{"compound": "KNdGeS4", "space_group": "P21", "method": "r²SCAN", "mean atomic volume [Å³ per atom]": 26.6}
{"compound": "wurtz-stannite Cu2CdSiSe4", "method": "HSE", "calculated smallest valence-to-conduction band separation at the same k-point [eV]": 1.59, "mass per unit volume [g/cm3]": 5.30, "decomposition energy (negative if stable) [meV per atom]": -24}
{"compound": "cubic pyrochlore AgSbO3", "lab value": "band gap = 2.3 eV (powder, spectroscopic ellipsometry)", "method": "GW (G0W0@HSE06)", "calculated band gap [eV]": 3.05}
{"compound": "Ca3Sc4Al5", "space_group": "P4/mmm", "method": "GGA-PBEsol", "mass per unit volume [g/cm3]": 2.64, "DOS(E_F) [per eV per atom]": 0.45}
{"compound": "cubic BN", "system": "biaxially strained by -1.5% in the (001) plane", "method": "PBE+D3(BJ)", "wavenumber of the lowest-lying optical phonon at the Brillouin zone centre (negative if imaginary) [cm-1]": 1069}
{"compound": "Ni2CoTeO6", "space_group": "R3", "method": "r²SCAN", "mass per unit volume [g/cm3]": 6.35, "decomposition energy (negative if stable) [meV per atom]": 45, "energy of cohesion [eV atom⁻¹]": 4.50}
{"compound": "TiTe2", "system": "2D sheet, bilayer, 0° twist, Te atop Te", "method": "PBE+D3(BJ)", "density of states N(E) averaged over approximately E_F ± 0.2 eV [states/eV per atom]": 0.490, "bilayer E_bind per unit area [J/m^2]": 0.352}
{"compound": "Cs2BeCrCl6", "space_group": "P-1", "method": "r²SCAN+rVV10", "mean atomic volume [Å³ per atom]": 27.5}
{"compound": "CoMnO2", "space_group": "P21/c", "method": "HSE", "calculated band gap [eV]": 1.93}
{"compound": "Sc2Pt3Ga", "space_group": "P-3m1", "method": "r²SCAN", "mean atomic volume [Å³ per atom]": 16.7}
{"compound": "Pb2HgCl6", "space_group": "P-62m", "method": "HSE", "calculated band gap [eV]": 3.25}
{"compound": "IrSb2", "space_group": "Pa-3", "method": "GGA-PBE", "formation energy per atom [eV atom⁻¹]": -0.22}
{"compound": "LaLuO2I2", "space_group": "P4mm", "method": "r²SCAN+D4", "net magnetic moment μ [μ_B/atom]": 0.00}
{"compound": "ScZr", "space_group": "P4/mmm", "method": "r²SCAN", "calculated band gap [eV]": 0.00}
{"compound": "alpha-Sn", "system": "biaxially strained by +2.25% in the (110) plane", "lab value": "unstrained Sn (I41/amd): longitudinal speed of sound = 3320 m/s (298 K, rolled), transverse speed of sound = 1.67 km/s (polycrystal, 295 K); unstrained Sn (gray, Fd-3m): Debye temperature = 210 K (calorimetric, low-temperature limit)", "method": "GGA-PBEsol", "isotropic aggregate V_P [km s⁻¹]": 3.415, "polycrystalline shear wave velocity [km s⁻¹]": 1.945, "θ_D from elastic constants [K]": 194.9}
{"compound": "alpha-PtO2", "space_group": "P63mc", "system": "2D sheet, 1L", "method": "MACE-MPA-0+D3(BJ) (machine-learned potential)", "cleavage energy [J/m^2]": 0.67}
{"compound": "NaMgN", "space_group": "Pbcm", "method": "r²SCAN", "phonon-screened binding energy E_b of the lowest-energy exciton [eV]": 0.0088, "phonon-screened radius of the lowest exciton [Å]": 29.3, "fraction of the lowest exciton's binding energy lost to lattice screening [%]": 90, "90th-percentile phonon energy weighted by contribution to ionic screening [meV]": 72}
{"compound": "TaNb2C3", "space_group": "P2/m", "method": "PET-OMat-S (machine-learned potential)", "wavenumber of the lowest-lying optical phonon at the Brillouin zone centre (negative if imaginary) [cm-1]": 91.93}
{"compound": "Ge2SSe", "space_group": "Pmc21", "system": "sheet, 3 layers", "method": "DFT-LDA", "remark": "doubtful: it includes the strain energy of another functional's geometry", "cleavage energy [J/m^2]": 0.49}
{"compound": "Li17Mn7O22(SeO3)", "space_group": "Cm", "method": "r²SCAN+U", "remark": "the magnetic order is undecided", "largest atomic magnetic moment [μ_B]": 2.63, "saturation magnetisation μ_0M_s [T]": 0.55}
{"compound": "Li3La3Bi4", "space_group": "I-43d", "method": "r²SCAN", "net magnetic moment μ [μ_B/atom]": 0.00}
{"compound": "CaCuOBr", "space_group": "R-3m", "method": "HSE", "calculated smallest valence-to-conduction band separation at the same k-point [eV]": 3.88}
{"compound": "half-Heusler MgPtSb", "space_group": "F-43m", "method": "PET-OMAD-S (machine-learned potential)", "remark": "without LO-TO splitting", "top zone-centre optical mode [cm-1]": 239}
{"compound": "FeS", "space_group": "P4/nmm", "lab value": "FeS (phase not stated): density = 4.84 g/cm³ (293 K)", "method": "HSE", "mass per unit volume [g/cm3]": 3.27}
{"compound": "CaFeSi", "space_group": "P4/nmm", "method": "r²SCAN", "mass per unit volume [g/cm3]": 3.57, "decomposition energy (negative if stable) [meV per atom]": 49, "energy of cohesion [eV atom⁻¹]": 4.17, "DOS(E_F) [per eV per atom]": 0.09}
{"compound": "α-Al2O3", "space_group": "R-3c", "lab value": "density = 3.95 g/cm³ (hexagonal), cohesive energy = 3052 kJ/mol (α, 0 K, from formation enthalpies)", "method": "r²SCAN", "mass per unit volume [g/cm3]": 3.99, "energy of cohesion [eV atom⁻¹]": 6.45}
{"compound": "blossite (Cu2V2O7)", "lab value": "density = 3.969 g/cm³ (α, single crystal, measured density)", "method": "r²SCAN+U", "mass per unit volume [g/cm3]": 4.03, "decomposition energy (negative if stable) [meV per atom]": 7}
{"compound": "K3Ba", "space_group": "Fm-3m", "method": "r²SCAN+D4", "density of states N(E) averaged over approximately E_F ± 0.4 eV [states/eV per atom]": 1.123}
{"compound": "diamond (C)", "system": "biaxially strained by +1.6% in the (001) plane", "lab value": "unstrained C (diamond, Fd-3m): thermal conductivity = 2000 W/(m K) (293 K), thermal conductivity = 2000 W/(m K)", "method": "GGA-PBEsol", "wavenumber of the lowest-lying optical phonon at the Brillouin zone centre (negative if imaginary) [cm-1]": 1270, "average lattice thermal conductivity at room temperature [W/(m·K)]": 2080, "κ_lat ⊥ c at room temperature [W/(m·K)]": 2077, "κ_L,c(300 K) [W/(m·K)]": 2085, "direction-averaged lattice contribution to the thermal conductivity at room temperature with every element isotopically pure [W/(m·K)]": 2911}
{"compound": "KMgP", "space_group": "P213", "method": "r²SCANh", "net magnetic moment μ [μ_B/atom]": 0.00}
{"compound": "NaCl-type HfC", "system": "under uniaxial strain of +3% in the [001] direction, other dimensions fixed", "method": "PET-OMAD-S (machine-learned potential)", "E(ε) − E(0) [meV per atom]": 15.85, "σ_uniaxial (tensile > 0) [GPa]": 13.29}
{"compound": "TaIBr3", "space_group": "Immm", "method": "the Bethe-Salpeter equation (on r²SCAN's bands)", "total oscillator strength f_tot of the first bright exciton [per nm³]": 0.14, "ΔE_ST [meV]": 392.0, "E_b^BSE (lowest singlet exciton) [eV]": 0.922, "splitting between the lowest singlet and the lowest bright exciton [meV]": 798}